* triclinic ZnGa₂SeS₃ (P1), n-type conduction: HSE06+SOC peak thermoelectric power factor per relaxation time at 300 K 2.0 ×10¹⁰ W/(m K² s), peak thermoelectric power factor per relaxation time at 600 K 8.3 ×10¹⁰ W/(m K² s), peak thermoelectric power factor per relaxation time at 900 K 19 ×10¹⁰ W/(m K² s)
* orthorhombic Zn₂SnO₄(110) surface (Cmmm), 4.8-Å-thick slab: DFT-LDA surface EA 4.84 eV [experimental value: Zn2SnO4 (Fd-3m): surface electron affinity 4.33 eV]
* L12 HfPt3 (Pm-3m), (211) surface: r2SCAN meta-GGA workfunction 4.75 eV
* monoclinic Sc₃ZrCo (C2/m): r2SCAN+SOC m_orb(Co) for M ∥ b 0.044 μ_B
* triclinic Mn₇Sb(PO₄)₁₂ (P1): r2SCAN+U NN P–O separation 1.51 Å, NN Mn–O separation 1.85 Å, NN Sb–O separation 1.93 Å
* Cs3BrCl2 (P-3m1): r2SCAN+rVV10 bromine electric field gradient (V_zz) 0.73 ×10²¹ V/m², electric field gradient asymmetry η at the bromine nucleus 0.00, modulus of the bromine nuclear quadrupole coupling e²Qq/h 5.48 MHz, frequency of the uppermost Br NQR line 2.74 MHz, chlorine electric field gradient (V_zz) -0.134 ×10²¹ V/m², electric field gradient asymmetry η at the chlorine nucleus 0.00
* CdSO4·H2O (P21/c): r2SCAN shifted to the HSE06 gap n at 589 nm along the indicatrix axis 7° from the crystallographic c axis 1.62, n_b(589 nm) 1.65, principal refractive index at 589 nm (axis close to the bc-plane normal) 1.67 [experimental value: refractive index 1.642 (powder, at 589 nm, greatest principal value, grain immersion in white light)]
* tetragonal NbTi₂AlB (P4/mmm): r2SCAN meta-GGA E_form -0.36 eV/atom
* monoclinic GdSBr (P2₁/c): r2SCAN+rVV10 electron effective mass m_n* (density of states) 5.5 mₑ, conduction band effective density of states N_c at 300 K 3.2e+20 cm⁻³, spacing of the two lowest conduction bands in the spin channel of the CBM 0.04 eV, effective hole mass 1.0 mₑ, hole DOS mass m_dh 6.2 mₑ, valence band effective density of states N_v at 300 K 3.9e+20 cm⁻³
* Y2Ni4CuP3 (P-4m2): r2SCAN meta-GGA Y 4d orbital occupancy per atom 2.3, centre of gravity of the occupied Y 4d states with respect to the Fermi energy -3.23 eV, Ni 3d orbital occupancy per atom 8.9, centre of gravity of the occupied Ni 3d states with respect to the Fermi energy -2.33 eV, Cu 3d orbital occupancy per atom 9.7, centre of gravity of the occupied Cu 3d states with respect to the Fermi energy -3.34 eV
* orthorhombic Mo₂BC (Cmcm): r2SCAN meta-GGA (remark: metallic, and in good metals electrons carry most of the heat) B/G ratio 1.70, longitudinal speed of sound 8.30 km/s, shear wave velocity 4.76 km/s, average sound velocity 5.29 km/s, Debye temperature 723 K, κ_ph,min 2.1 W m-1 K-1 [experimental value: Debye temperature 529 K (orthorhombic, calorimetric, counted per Mo atom only)]
* monoclinic Mg₈Ni₂Pd (C2/m): r2SCAN meta-GGA ratio of absorption cross-section to particle volume for a small sphere suspended in water at wavelengths of 400 to 700 nm 15 μm²/μm³, ratio of absorption cross-section to particle volume for a small sphere suspended in water at wavelengths of 700 to 1350 nm 5.1 μm²/μm³
* monoclinic Ba₃Al₂P₄ (C2/c), p-type transport: r2SCAN+SOC peak thermoelectric power factor per relaxation time at 300 K 7.7 ×10¹⁰ W/(m K² s), peak thermoelectric power factor per relaxation time at 600 K 19 ×10¹⁰ W/(m K² s), peak thermoelectric power factor per relaxation time at 900 K 27 ×10¹⁰ W/(m K² s)
* Ca3MgO4 (Cmmm), electrons: HSE06+SOC Seebeck coefficient S at T = 300 K and doping concentration 1e+18 cm⁻³ -462 μV/K, Seebeck coefficient S at T = 300 K and doping concentration 1e+19 cm⁻³ -271 μV/K, Seebeck coefficient S at T = 300 K and doping concentration 1e+20 cm⁻³ -121 μV/K, Seebeck coefficient S at T = 300 K and doping concentration 1e+21 cm⁻³ -45 μV/K
* tetragonal Zn₃BeSe₄ (I4̄2m), native selenium interstitial (Seᵢ), at the defect's most favorable μ limit: r2SCAN with HSE06 band edges E_form at the VBM (q = +2) 1.94 eV, E_form at the VBM (q = +1) 2.08 eV, E_form at the VBM (q = 0) 2.53 eV, E_form at the VBM (q = -2) 8.41 eV
* tetragonal Ti₈Co₇Ir (I4/mmm): DFT (PBEsol) N(E) within ~0.4 eV of E_F 1.101 states/eV per atom, spin polarisation of the electronic states near the Fermi level 13.51 %, maximum spin magnetic moment on a single atom 1.036 μ_B
* monoclinic Ag₂₃InS₈Br₈(101̄) surface (C2): r2SCAN meta-GGA γ_surf 0.19 J m-2
* tetragonal Ti₅MnIr₄ (P4/mmm): r2SCAN meta-GGA E_form -0.81 eV/atom
* cubic BaPdGa(110) surface (P2₁3), 9.6-Å-thick slab: r2SCAN+SOC (remark: doubtful: it includes the strain energy of another functional's geometry) γ_surf 0.69 J m-2
* tetragonal Cs₂KPdF₆ (I4/mmm): HSE06 hybrid DFT calculated band gap 2.92 eV
* trigonal CsScMnI₆ (P312): HSE06 hybrid DFT maximum spin magnetic moment on a single atom 4.550 μ_B
* Sr4HfV3O12 (Im-3m): r2SCAN meta-GGA site magnetic moment (max.) 0.79 μ_B, net magnetization 0.15 T, lowest energy among non-FM spin configurations, referenced to FM 16 meV per magnetic atom
* tetragonal GaSn₂Sb (I4̄2d): r2SCAN+rVV10 Re ε_r at 633 nm wavelength 12, imaginary dielectric function ε_2(633 nm) 15
* tetragonal NbCo₄Ti₅ (P4/mmm): r2SCAN meta-GGA volume per atom 14.2 Å³/atom
* rhombohedral Sc₂MgPd₄Sn (R3̄m): r2SCAN meta-GGA Sn 5p orbital occupancy per atom 3.2, centre of gravity of the occupied Sn 5p states with respect to the Fermi energy -3.27 eV
* MnAu2 (I4/mmm), (101) surface, ending in Au over Mn: r2SCAN meta-GGA scalar surface stress ½ Tr f (positive if tensile) 1.2 N/m
* SrAl4O7 (Pmn21), holes: r2SCAN+SOC (remark: The holes are so heavy that they may hop rather than move in bands, which the calculation assumes) peak thermoelectric power factor per relaxation time at 300 K 6.5 ×10¹⁰ W/(m K² s), peak thermoelectric power factor per relaxation time at 600 K 7.9 ×10¹⁰ W/(m K² s), peak thermoelectric power factor per relaxation time at 900 K 8.5 ×10¹⁰ W/(m K² s)
* orthorhombic VCrB₂ (Amm2), pressure: 5 GPa: r2SCAN meta-GGA N(E) within ~0.2 eV of E_F 0.510 states/eV per atom, average v_F 3.728 10⁵ m/s
* trigonal Li₂NpBr₆ (P3̄1c): r2SCAN+rVV10 NN Li–Br separation 2.74 Å, NN Np–Br separation 2.76 Å
* monoclinic Rh₄Si₅ (P2₁/m): r2SCAN meta-GGA Rh 4d orbital occupancy per atom 8.4, centre of gravity of the occupied Rh 4d states with respect to the Fermi energy -3.57 eV, Si 3p orbital occupancy per atom 2.6, centre of gravity of the occupied Si 3p states with respect to the Fermi energy -4.53 eV
* cubic CuF (F4̄3m): r2SCAN-L magnetization M 0.04 μB/atom
* monoclinic KSbTe(001) surface (P2₁/m): r2SCAN+rVV10 γ_surf 0.16 J m-2